Simulation summary

As measured, unstrained ZnS (β, F-43m) has a band gap of 3.6 eV (0 K). At the LDA level, zinc-blende ZnS (-0.8% biaxial strain in the (110) plane) shows a theoretical smallest direct gap of 1.905 eV.
In experiments on CuCNS (rhombohedral beta-CuCNS, R3m), the smallest direct gap is 3.84 eV (film, UV-vis absorption). At the SCAN0 level, CuCNS [P6$_3$mc, no. 186] (-1% biaxial strain in the (10-10) plane) shows a theoretical smallest direct gap of 4.411 eV.
According to GW (G₀W₀@LDA), SrSnTeO6 [P312] has a theoretical smallest direct gap of 5.185 eV.
At the HSE level, Heusler VFe$_2$Ga shows a theoretical smallest direct gap of 1.838 eV.
At the evGW0@r²SCAN level, Ag$_2$CdGeSe$_2$Te$_2$ [C2, no. 5] shows a theoretical smallest direct gap of 0.598 eV.
At the HISS level, Ca$_2$Cu$_2$SbAs [P$\bar{6}$m2, no. 187] (remark: doubtful) shows a theoretical smallest direct gap of 0.909 eV.
At the DD-PBE0 level, Bi$_2$In$_2$S$_5$O [P1, no. 1] shows a theoretical smallest direct gap of 2.314 eV.
At the HSE level, B$_4$P$_3$Sb [Amm2, no. 38] (+1.5% uniaxial strain along [100]) shows a theoretical smallest direct gap of 1.255 eV.